a-AlBSiOxNy (Al:B:Si = 39:38:23, O:N = 53:47) by r2SCAN+rVV10 (remark: a learned potential made the glass) => S_vib at T = 300 K 1.37 k_B per atom, zero-point vibrational energy (ZPVE) 113 meV/atom
Cr3CAs in Cmcm, no. 63 by PBEsol+DMFT (remark: not the ground state) => electronic heat capacity coefficient 47.535 mJ/(mol K²)
CaLaNi4As4 in P4/mmm, no. 123 by PBEsol+DMFT => electronic heat capacity coefficient 12.63 mJ/(mol K²)
fcc Co, (111)-oriented surface, 6.0 Å film by PBEsol+DMFT => electronic heat capacity coefficient 15.93 mJ/(mol K²)
InScO3 in P63/mmc, no. 194 by PBEsol => lowest zone-center optical phonon frequency (negative if imaginary) 69.31 1/cm, directionally averaged linear coefficient of thermal expansion (CTE) at 300 K 5.804 ppm/K, CTE perpendicular to c at 300 K 4.669 ppm/K, linear thermal expansivity along c at 300 K 8.075 ppm/K, Grüneisen constant γ at 300 K 1.115, Cp at 300 K 98.95 J/(mol K)
Mg2ZnTe3 in Cc, no. 9 by first-order quasi-harmonic phonons in HSE06 (with r2SCAN's k-mesh correction) => HSE06 bulk modulus (Reuss average) at 300 K 39.1 GPa, HSE06 mean CLTE, 300 K to 1000 K 7.2 ppm/K, HSE06 direction-averaged linear CTE at 300 K 6.6 ppm/K, average Grüneisen parameter at 300 K (HSE06) 0.65, specific heat at constant pressure at 300 K calculated with HSE06 142.8 J/(mol K), HSE06 thermal pressure coefficient at 300 K 0.79 MPa/K
ZrOTe in P4/nmm, no. 129 by r2SCAN+rVV10 => isochoric heat capacity CV at T = 50 K 18.3 J/(mol K), isochoric heat capacity CV at T = 100 K 37.5 J/(mol K), isochoric heat capacity CV at T = 200 K 56.4 J/(mol K), isochoric heat capacity CV at T = 298 K 64.8 J/(mol K), isochoric heat capacity CV at T = 600 K 72.0 J/(mol K), isochoric heat capacity CV at T = 1000 K 73.8 J/(mol K)
Ca3GeN in Pm-3m, no. 221 by r²SCAN => vib. entropy (50 K) 16.0 J/(mol K), vib. entropy (100 K) 52.5 J/(mol K), vib. entropy (200 K) 114.0 J/(mol K), vib. entropy (298 K) 157.0 J/(mol K), vib. entropy (600 K) 240.0 J/(mol K), vib. entropy (1000 K) 303.0 J/(mol K)
YTiB4 in P6/mmm, no. 191, on the lattice of YZrB4 by PBEsol+DMFT => electronic heat capacity coefficient 4.134 mJ/(mol K²)
ZrNbTiN3 in P6322, no. 182 by PBEsol+DMFT => electronic heat capacity coefficient 9.444 mJ/(mol K²)
CuInW2O8 in C2/c, no. 15 by r²SCAN => isochoric heat capacity CV at T = 50 K 41 J/(mol K), isochoric heat capacity CV at T = 100 K 101 J/(mol K), isochoric heat capacity CV at T = 200 K 181 J/(mol K), isochoric heat capacity CV at T = 298 K 226 J/(mol K), isochoric heat capacity CV at T = 600 K 275 J/(mol K), isochoric heat capacity CV at T = 1000 K 290 J/(mol K)
Rb2YPaTe4 in P2/m, no. 10 by r2SCAN+rVV10 => ΔE_hull 20 meV/atom, E_coh per atom 4.25 eV atom⁻¹, D(EF) 0.27 per eV per atom, γ_band 5.04 mJ/(mol K²), mass per unit volume 5.59 g/cm³, SOC-corrected formation energy -1.376 eV atom⁻¹
FeCo in Amm2, no. 38 by PBEsol+DMFT => electronic heat capacity coefficient 14.102 mJ/(mol K²)
Lu2MoO6 in C2/c, no. 15 by a learned potential, harmonic, at constant volume, without any electrons' part, on a structure that the potential relaxed and DFT didn't => constant-volume heat capacity CV at 298 K (MLIP, harmonic approximation) 170.1 J/(mol K)
γ-CuI in F-43m, no. 216, at 2 GPa by LDA => directionally averaged linear coefficient of thermal expansion (CTE) at 300 K 8.557 ppm/K, Grüneisen constant γ at 300 K 1.044, Cp at 300 K 48.56 J/(mol K), absolute entropy at 298.15 K 84.32 J/(mol K); vs measured: CuI (F-43m) at ambient pressure: linear thermal expansion coefficient = 19.2 10⁻⁶/K, heat capacity = 54.06 J/(mol K) (298.15 K), standard entropy = 96.6 J/(mol K) (298.15 K, from the low-temperature data reported by King et al.)
Rh2Ir7Pt in P-1, no. 2 by r²SCAN => ΔE_hull 29 meV/atom, E_coh per atom 6.64 eV atom⁻¹, D(EF) 1.03 per eV per atom, γ_band 24.3 mJ/(mol K²), mass per unit volume 20.42 g/cm³, SOC-corrected formation energy 0.000 eV atom⁻¹
MoAlO2 in R-3m, no. 166, at 12 GPa by PBEsol+DMFT => electronic heat capacity coefficient 2.924 mJ/(mol K²)
CaAl2As2 in R-3m, no. 166 by PBEsol => absolute entropy at 298.15 K 149.55 J/(mol K)
FeTi2Ga2 in P4/mbm, +3% biaxial strain in the (001) plane by PBEsol+DMFT => electronic heat capacity coefficient 21.760 mJ/(mol K²)
La4Ir2Ag5 in P2/m by r²SCAN => ΔE_hull 55 meV/atom, E_coh per atom 4.45 eV atom⁻¹, D(EF) 0.44 per eV per atom, γ_band 11.3 mJ/(mol K²), mass per unit volume 9.02 g/cm³, SOC-corrected formation energy -0.413 eV atom⁻¹
NiPd2AuAl4 in R-3m, no. 166 by r²SCAN => ΔE_hull 74 meV/atom, E_coh per atom 4.49 eV atom⁻¹, D(EF) 0.27 per eV per atom, γ_band 5.04 mJ/(mol K²), mass per unit volume 8.50 g/cm³, SOC-corrected formation energy -0.670 eV atom⁻¹
In2NbVO8 in P2, no. 3 by PBEsol => average high-frequency dielectric constant 6.035, directionally averaged linear coefficient of thermal expansion (CTE) at 300 K 5.181 ppm/K, Grüneisen constant γ at 300 K 0.967, Cp at 300 K 228.4 J/(mol K), absolute entropy at 298.15 K 227.2 J/(mol K), n_avg (long-wavelength limit, mean over directions) 2.457
RhCu3 in C2/m by r²SCAN => ΔE_hull 37 meV/atom, E_coh per atom 4.24 eV atom⁻¹, D(EF) 0.52 per eV per atom, γ_band 4.92 mJ/(mol K²), mass per unit volume 10.01 g/cm³
SrLaCo in Cmcm, no. 63, (100)-oriented surface, 5.9 Å film by PBEsol+DMFT (remark: doubtful: a label or description may not fit the structure that was computed) => electronic heat capacity coefficient 17.058 mJ/(mol K²)
HfSi2O6 in C2/c, no. 15 by r2SCAN, harmonic => r2SCAN ratio of the top to the bottom of the first phonon gap (1 if gapless) 1, zero-point energy EZP from r2SCAN phonons 92.6 meV/atom, r²SCAN-calculated S_vib at 298 K 138.6 J/(mol K)
TiV2MoN2 in Imm2, no. 44 by PBEsol+DMFT => electronic heat capacity coefficient 11.700 mJ/(mol K²)
Ga-alloyed Au3In (Ga site fraction 1/6 on the In sublattice) by r²SCAN => excess volume relative to the pure elements -6.19 %, enthalpy of formation -0.123 eV/atom, formation energy relative to competing phases 0.013 eV/atom
Li4BiFeTe2O12 in P1, no. 1 by harmonic phonons (r2SCAN, with PBEsol+U's Born charges) => r²SCAN-calculated S_vib at 298 K 344 J/(mol K), harmonic vibrational heat capacity at 298 K calculated with r2SCAN 372 J/(mol K), highest Γ-point phonon frequency without LO-TO splitting (r2SCAN) 745 1/cm, frequency of the most unstable phonon mode from r2SCAN (negative, or 0 if all modes are stable) 0 1/cm, lowest Γ-point optical phonon frequency (r2SCAN, negative if imaginary) 91 1/cm, mean vibrational frequency from the r²SCAN functional 380 1/cm
Ni3VSe3S in R3m, no. 160 by r²SCAN => ΔE_hull 18 meV/atom, E_coh per atom 4.22 eV atom⁻¹, D(EF) 0.35 per eV per atom, γ_band 6.56 mJ/(mol K²), mass per unit volume 5.28 g/cm³
Nb5V in C2/m, no. 12 by PBEsol+DMFT => electronic heat capacity coefficient 25.914 mJ/(mol K²)
CsTbCdSe3 in Cmcm, no. 63 by r2SCAN+rVV10 => vib. entropy (50 K) 50.4 J/(mol K), vib. entropy (100 K) 118.2 J/(mol K), vib. entropy (200 K) 209.4 J/(mol K), vib. entropy (298 K) 266.4 J/(mol K), vib. entropy (600 K) 369.6 J/(mol K), vib. entropy (1000 K) 445.8 J/(mol K)
ScIn2AlO6 in R3 by r²SCAN => isochoric heat capacity CV at T = 50 K 20 J/(mol K), isochoric heat capacity CV at T = 100 K 64 J/(mol K), isochoric heat capacity CV at T = 200 K 144 J/(mol K), isochoric heat capacity CV at T = 298 K 188 J/(mol K), isochoric heat capacity CV at T = 600 K 231 J/(mol K), isochoric heat capacity CV at T = 1000 K 242 J/(mol K)